DFT results

rock-salt BaSe (Fm-3m) was studied in WC, where its CBM effective mass equals 0.40 m_0.

TiSiC₂ (P3m1) was studied in r2SCAN, where its cell parameter a equals 3.237 Å, its unit-cell parameter c equals 5.143 Å, its ρ_calc equals 3.557 g/cm³, its mean nearest-neighbour (NN) spacing equals 1.916 Å, its minimum first-shell distance around Ti equals 1.974 Å and its largest Ti–ligand distance in the first coordination shell equals 2.115 Å.

Within LDA, YGaN2 (P-4m2) is found to have a formation enthalpy of -1.12 eV/atom.

Within PBE, FeB-type titanium monosilicide is found to have a volume per atom of 15.0 Å^3/atom.

IrPt₃ intermetallic (Pm3̄m) was studied in PET-OMAD-S (machine-learned potential), where its formation enthalpy equals 0.06 eV/atom.

Within r2SCAN+U, Mg4Mn5V6O24 (I-4) is found to have a volume per atom of 11.8 Å^3/atom.

SrZnSnSe4 (I222) was studied in r2SCAN+rVV10, where its volume per atom equals 27.6 Å^3/atom.

Within r2SCAN+U, CaMnSi₂O₆ (C2/c) is found to have a ρ_calc of 3.54 g/cm³ and an E_compound − E_competing phases of -7 meV atom⁻¹. Measurements on it find a density of 3.52 g/cm³ (johannsenite).

Within r2SCAN, K₄Sr₂Sb₂O (I4/mmm) is found to have a ρ_calc of 3.57 g/cm³, an E_compound − E_competing phases of 58 meV atom⁻¹ and a cohesive energy Ec of 2.84 eV/atom.

Within PBE, cesium rubidium palladium iodide (Cs₃RbPdI₂) (R3̄m) is found to have a ρ_calc of 3.08 g/cm³, an E_compound − E_competing phases of 102 meV atom⁻¹ and a cohesive energy Ec of 2.12 eV/atom.

antiperovskite potassium auride oxide was studied in LDA, where its calculated energy band gap equals 0.39 eV.

Within PBE+D3(BJ), a sheet of NbS2Cl2 (C2/m) (2 layers) is found to have a cleavage energy of 0.29 J m⁻².

Within r2SCAN, Al₃PAs₂ (I4̄m2) (remark: doubtful: it includes the strain energy of another functional's geometry) is found to have a formation enthalpy of -0.67 eV/atom.

CaMg2Sb2 (P-3m1) (at 3 GPa) was studied in PBEsol, where its calculated energy band gap equals 0.56 eV.

Within PET-OMat-S (machine-learned potential), a two-dimensional structure of PtPBr (P3m1) (1 ML) (remark: doubtful: it includes the strain energy of another functional's geometry) is found to have a cleavage energy of -0.05 J m⁻².

Within rev-vdW-DF2, lead monotelluride (PbTe) (Fm3̄m) (fixed BaTe cell) is found to have an isotropic shear modulus μ (Hill approximation) of 14.82 GPa, a Hill Young's modulus EH of 33.03 GPa, an elastic stiffness constant C11 of 39.75 GPa, an elastic stiffness constant C12 of 1.52 GPa and an elastic stiffness constant C44 of 12.50 GPa. When unstrained PbTe (cubic, Fm-3m) is measured, the Young's modulus is 56 GPa (polycrystal, 293 K, isotropic average from single-crystal data). When unstrained PbTe (rock salt, Fm-3m) is measured, the shear modulus is 21.1 GPa (ultrasonic sound velocity).

Within r2SCAN+rVV10, sodium silver magnesium telluride (NaAgMgTe₂) (Pmc2₁) is found to have a ρ_calc of 4.77 g/cm³, an E_compound − E_competing phases of 51 meV atom⁻¹ and a cohesive energy Ec of 2.97 eV/atom.

lithium aluminum vanadium oxide (Li₂AlVO₄) (Imma) was studied in r2SCAN+U, where its net spin moment equals 0.00 μB/atom.

Ba₂Pt intermetallic (Pnnm) was studied in PBE, where its ρ_calc equals 5.92 g/cm³, its E_compound − E_competing phases equals -49 meV atom⁻¹, its cohesive energy Ec equals 3.77 eV/atom and its total density of states (TDOS) at EF equals 0.37 per eV per atom.

indium monophosphide (InP) (pressure: 4 GPa) was studied in GW (G0W0 from PBE), where its calculated energy band gap equals 1.62 eV. Measurements on InP (cubic (-43m), F-43m) at ambient pressure find a band gap of 1.35 eV.

Within PBEsol, tantalum vanadium carbide (Ta₃VC₄) (Cmmm) (fixed Ta₃NbC₄ cell) is found to have a mean nearest-neighbour (NN) spacing of 2.208 Å and an average distance from the V site to its 6 nearest neighbors of 2.198 Å.

rock-salt sodium bromide (Fm3̄m) was studied in PBEsol, where its cell parameter a equals 5.934 Å, its ρ_calc equals 3.270 g/cm³, its mean nearest-neighbour (NN) spacing equals 2.967 Å and its avg. distance from Br to its 6 NNs equals 2.967 Å. As measured, NaBr (Fm-3m) has a = 5.97 Å (rock-salt, 298 K) and a density of 3.21 g/cm³ (NaCl type).

Within RPBE, Li₃Au intermetallic (Fm3̄m) is found to have a volume per atom of 16.1 Å^3/atom. In the lab, it shows a volume of 15.64 Å³/atom (diffraction).

Within PBE, L12 LaPd3 (Pm-3m) is found to have a lowest zone-centre optic mode frequency (negative when imaginary) of 92.46 cm^-1.